Calculated properties

At the rev-vdW-DF2 level, TiBr2I2 in Cmmm shows a volume of 31.9 Å³ per atom.
At the r²SCAN level, Mo5Nb3 in P4/mmm, tetragonal shows a volume of 16.4 Å³ per atom.
According to r²SCAN, Mn2Sr2BaSi4O14 in C2, monoclinic has a volume of 12.8 Å³ per atom. In the lab, Mn2Sr2BaSi4O14 (C2) shows a volume of 12.64 Å³/atom (diffraction).
At the r²SCAN level, Fe2NbMg in Fm-3m, cubic (remark: doubtful) shows a volume of 15.2 Å³ per atom.
According to r²SCAN, SnRu5Mg2Si2 in P4/mbm, tetragonal has a volume of 15.3 Å³ per atom.
According to HISS+SOC, Ti4PdAg in Cmmm has a volume of 16.4 Å³ per atom.
According to r2SCAN+U, Fe2Na4O5 in P21/c, monoclinic has a volume of 13.4 Å³ per atom. In the lab, it shows a volume of 13.62 Å³/atom (diffraction).
According to r²SCAN, ZrInAgSe3 in P21/m, monoclinic has a volume of 25.6 Å³ per atom.
At the r²SCAN level, HgLiNaO2 in P3m1, trigonal shows a volume of 12.6 Å³ per atom.
At the r2SCAN+rVV10 level, YNa2KBr6 in R3, rhombohedral shows a volume of 32.1 Å³ per atom.
At the r²SCAN level, NpSc2Na2S6 in C2/m, monoclinic shows a volume of 23.0 Å³ per atom.
At the HSEsol level, NiLaSb in F-43m, cubic shows a volume of 23.1 Å³ per atom.
According to SCAN+rVV10, CaPbF6 in Fm-3m (at 4 GPa) has a volume of 18.8 Å³ per atom.
At the r2SCAN+D3(BJ) level, C18H14O2S2 in P-1, triclinic (P = 1 GPa) shows a volume of 9.5 Å³ per atom. In the lab, C18H14O2S2 (P-1) at ambient pressure shows a volume of 10.94 Å³/atom (293 K, diffraction).
At the HSE06 level, Sn2NaCsSb2 in P-3m1, trigonal shows a volume of 36.2 Å³ per atom.
According to MS-PBEl, NaN3 in R-3m has a volume of 15.6 Å³ per atom.